Simulation summary

Task: estimate the r2SCAN+SOC result for BaCaAu₂Zn₂ (P3̄m1).
Answer: formation enthalpy -0.64 eV/atom

Task: estimate the GGA-PBEsol result for LaIrSi (P4/nmm).
Answer: formation enthalpy -0.97 eV/atom

Task: estimate the r2SCAN+SOC result for HfPd₂In (P4/mmm) (remark: doubtful: it includes the strain energy of another functional's geometry).
Answer: formation enthalpy -0.67 eV/atom

Task: estimate the HSE06 hybrid DFT result for CaSr₃S₄ (P4/mmm).
Answer: formation enthalpy -2.32 eV/atom

Task: estimate the GGA-PBEsol result for Ag₈CuNi (Cmmm).
Answer: formation enthalpy 0.07 eV/atom

Q: What does MS2 give for VPt₄ (I4/m) (remark: doubtful: it includes the strain energy of another functional's geometry)?
A: The formation enthalpy is -0.39 eV/atom.

Task: estimate the r2SCAN meta-GGA result for YRu₄Si₂ (P4₂/mnm).
Answer: formation enthalpy -0.64 eV/atom

Task: estimate the r2SCAN+rVV10 result for Ge₃TeSe₂ (P2₁/m).
Answer: formation enthalpy -0.11 eV/atom

Q: What does r2SCAN0 give for tetragonal terbium orthophosphate?
A: The formation enthalpy is -3.39 eV/atom.
Measurements on it find a formation enthalpy of -1969 kJ/mol (powder, 298.15 K, oxide-melt solution calorimetry).

Q: What does r2SCAN meta-GGA give for La3YO6 (P-3m1)?
A: The formation enthalpy is -3.71 eV/atom.

Q: What does r2SCAN meta-GGA give for Mn5Ge3 (I4/mcm)?
A: The formation enthalpy is -0.17 eV/atom.

Task: estimate the r2SCAN meta-GGA result for Li4ZnAl3 (P-4m2).
Answer: formation enthalpy -0.23 eV/atom